First-principles data

Task: estimate the a hybrid's calculation of manganese's light (HSE06 ΔSCF on r2SCAN+U's structure, scaled to measurement) result for perovskite strontium stannate (space group Pnma) (ion: Mn2+, site: Sr).
Answer: luminescence energy of divalent manganese 2.06 eV

Q: What does a hybrid's calculation of manganese's light (HSE06 ΔSCF on r2SCAN+U's structure, scaled to measurement) give for ordered Mg0.2Zn0.8Se (space group I-4)?
A: The luminescence energy of divalent manganese is 2.18 eV.

Q: What does a hybrid's calculation of manganese's light (HSE06 ΔSCF on r2SCAN+U's structure, scaled to measurement) give for SrMg2Cl6 (space group P-31m)?
A: The luminescence energy of divalent manganese is 2.003 eV.

Q: What does a hybrid's calculation of manganese's light (HSE06 ΔSCF on r2SCAN+U's structure, scaled to measurement) give for CdGa2Cl8 (space group Pc)?
A: The luminescence energy of divalent manganese is 2.008 eV.